{"formula": "intermetallic Ru3Pt4NiAl4", "sg": "Cm", "xc": "DFT-r2SCAN", "a [Å]": 6.802, "lattice constant b [Å]": 3.919, "unit-cell parameter c [Å]": 15.19}
{"formula": "defect chalcopyrite In2CdTe4", "sg": "I-4", "xc": "r2SCAN+D3", "a [Å]": 6.299, "unit-cell parameter c [Å]": 12.485, "lab value": "a = 6.205, c = 12.41 Å (defect chalcopyrite, 298 K)"}
{"formula": "B19 TiPt", "sg": "Pmma", "case": "+3% uniaxial strain along [001]", "xc": "DFT-r2SCAN", "a [Å]": 4.542, "lattice constant b [Å]": 2.755, "unit-cell parameter c [Å]": 4.999, "density [g/cm3]": 12.90, "mean nearest-neighbor separation [Å]": 2.718, "minimum first-shell distance around Ti [Å]": 2.718, "lab value": "TiPt (Pmma): a = 4.59 Å (powder, X-ray diffraction, on the paper's own axes)"}
{"formula": "beta-SeCl4", "xc": "DFT-r2SCAN", "a [Å]": 16.803, "lattice constant b [Å]": 10.146, "unit-cell parameter c [Å]": 15.145, "unit-cell angle β [°]": 116.71}
{"formula": "IrCo3Ni2", "sg": "P3m1", "xc": "DFT-PBEsol", "a [Å]": 2.553, "unit-cell parameter c [Å]": 12.02, "density [g/cm3]": 11.90, "mean nearest-neighbor separation [Å]": 2.445, "shortest interatomic distance [Å]": 2.414}
{"formula": "Ge3Si", "sg": "P3m1", "xc": "DFT-r2SCAN", "a [Å]": 3.957, "unit-cell parameter c [Å]": 26.01}
{"formula": "CH3N3O2S", "sg": "P-1", "case": "under 1 GPa pressure", "xc": "r2SCAN+D3(BJ)", "a [Å]": 5.515, "lattice constant b [Å]": 5.773, "unit-cell parameter c [Å]": 7.330, "density [g/cm3]": 1.928, "mean nearest-neighbor separation [Å]": 1.213, "minimum first-shell distance around O [Å]": 1.433, "lab value": "CH3N3O2S (P-1): a = 5.624, b = 5.95, c = 7.633 Å (single crystal, 120 K, single-crystal X-ray diffraction, on the paper's own axes)"}
{"formula": "InGa2PSb2", "sg": "P3m1", "xc": "DFT-r2SCAN", "a [Å]": 4.277, "unit-cell parameter c [Å]": 10.58, "density [g/cm3]": 5.240, "mean nearest-neighbor separation [Å]": 2.550, "minimum first-shell distance around Sb [Å]": 2.636, "distance from Sb to its farthest first-shell neighbor [Å]": 2.807}
{"formula": "CrVMoTaC2", "sg": "P4mm", "case": "-2% strain applied along the [110] axis", "xc": "DFT-r2SCAN", "a [Å]": 3.075, "unit-cell parameter c [Å]": 7.172, "density [g/cm3]": 9.893, "mean nearest-neighbor separation [Å]": 2.027, "minimum first-shell distance around Ta [Å]": 2.149, "distance from Ta to its farthest first-shell neighbor [Å]": 2.199}
{"formula": "rubidium copper chloride (Rb2CuCl4)", "sg": "Cmce", "xc": "vdW-DF3-opt2", "a [Å]": 15.642, "lattice constant b [Å]": 6.993, "unit-cell parameter c [Å]": 6.993, "lab value": "a = 15.54 Å (295 K, neutron powder diffraction, on the paper's own axes)"}
{"formula": "AgGaSeTe", "sg": "I212121", "xc": "DFT-HSE06", "a [Å]": 6.122, "lattice constant b [Å]": 6.320, "unit-cell parameter c [Å]": 11.56, "density [g/cm3]": 5.705, "mean nearest-neighbor separation [Å]": 2.557, "average distance between Se and its 4 nearest neighbours [Å]": 2.580}
{"formula": "intermetallic ZrIrSn", "sg": "P-62c", "xc": "LAK", "a [Å]": 7.417, "unit-cell parameter c [Å]": 7.503, "lab value": "a = 7.321, c = 7.322 Å (single crystal, single-crystal X-ray diffraction)"}
{"formula": "tantalum niobium arsenide (TaNbAs2)", "sg": "Imm2", "case": "+1.2% equibiaxial strain in (001)", "xc": "DFT-r2SCAN", "a [Å]": 3.483, "lattice constant b [Å]": 3.499, "unit-cell parameter c [Å]": 11.62, "density [g/cm3]": 9.937, "mean nearest-neighbor separation [Å]": 2.623, "minimum first-shell distance around As [Å]": 2.621}
{"formula": "rhenium phosphide (Re2P)", "sg": "Pnma", "xc": "vdW-DF2", "a [Å]": 5.663, "lattice constant b [Å]": 3.045, "unit-cell parameter c [Å]": 10.410, "lab value": "a = 5.54, b = 2.939, c = 10.04 Å (diffraction, on the paper's own axes)"}
{"formula": "intermetallic Ru2Ir9Co", "sg": "P4/mmm", "case": "-1.2% equibiaxial strain in (001)", "xc": "DFT-PBEsol", "a [Å]": 3.749, "unit-cell parameter c [Å]": 11.49, "density [g/cm3]": 20.47, "mean nearest-neighbor separation [Å]": 2.651, "minimum first-shell distance around Co [Å]": 2.651, "distance from Co to its farthest first-shell neighbor [Å]": 2.663}
{"formula": "Heusler AlNbNi2", "xc": "r2SCAN-L", "a [Å]": 5.967, "lab value": "a = 5.969 Å (experimental value quoted from Waki et al.)"}
{"formula": "rhombohedral CuLaO3", "case": "-1% strain applied along the [0001] axis", "xc": "DFT-r2SCAN", "a [Å]": 5.511, "unit-cell parameter c [Å]": 13.04, "density [g/cm3]": 7.276, "mean nearest-neighbor separation [Å]": 2.052, "minimum first-shell distance around La [Å]": 2.472, "distance from La to its farthest first-shell neighbor [Å]": 2.708, "lab value": "unstrained CuLaO3 (trigonal, R-3c): a = 5.499, c = 13.217 Å"}
{"formula": "Mo6Fe7 μ phase", "xc": "DFT-PBEsol", "remark": "doubtful", "a [Å]": 4.684, "unit-cell parameter c [Å]": 25.49, "density [g/cm3]": 9.941, "mean nearest-neighbor separation [Å]": 2.445, "lab value": "a = 4.754, c = 25.71 Å (μ, X-ray diffraction)"}
{"formula": "scandium palladium silicide (Sc6PdSi2)", "sg": "P-62m", "xc": "DFT-r2SCAN", "a [Å]": 7.342, "unit-cell parameter c [Å]": 3.950, "density [g/cm3]": 3.893, "mean nearest-neighbor separation [Å]": 2.824, "shortest interatomic distance [Å]": 2.750}
{"formula": "magnesium lutetium oxide (MgLu3O)", "sg": "Pm-3m", "case": "+1% equibiaxial strain in (111)", "xc": "DFT-r2SCAN", "a [Å]": 4.711, "density [g/cm3]": 8.976, "mean nearest-neighbor separation [Å]": 2.548, "minimum first-shell distance around Lu [Å]": 2.356, "distance from Lu to its farthest first-shell neighbor [Å]": 2.356, "ε⊥ (normal to the (111) plane) [%]": -0.453}
{"formula": "GeSi5", "sg": "C222", "case": "+3% biaxial strain in the (001) plane", "xc": "DFT-HSE06", "a [Å]": 5.632, "lattice constant b [Å]": 16.90, "unit-cell parameter c [Å]": 5.348, "density [g/cm3]": 2.780, "mean nearest-neighbor separation [Å]": 2.391, "minimum first-shell distance around Ge [Å]": 2.422}
{"formula": "SnZnAg2STe3", "sg": "Cm", "case": "-2% equibiaxial strain in (001)", "xc": "DFT-PBEsol", "a [Å]": 8.283, "lattice constant b [Å]": 8.497, "unit-cell parameter c [Å]": 7.633, "density [g/cm3]": 5.979, "mean nearest-neighbor separation [Å]": 2.503, "minimum first-shell distance around Zn [Å]": 2.338}
{"formula": "ZnSrOTe", "sg": "Cmc2_1", "xc": "DFT-HSE06", "a [Å]": 4.267, "lattice constant b [Å]": 13.94, "unit-cell parameter c [Å]": 6.420, "density [g/cm3]": 5.159, "mean nearest-neighbor separation [Å]": 2.271, "shortest interatomic distance [Å]": 1.955}
{"formula": "WP2", "sg": "Cmc21", "case": "Zn substituting for W, 1 in 12", "xc": "DFT-r2SCAN", "a [Å]": 3.194, "lattice constant b [Å]": 11.22, "unit-cell parameter c [Å]": 5.000, "average distance from the impurity site to the 7 nearest atoms [Å]": 2.587, "volumetric strain based on volume per atom [%]": 1.027}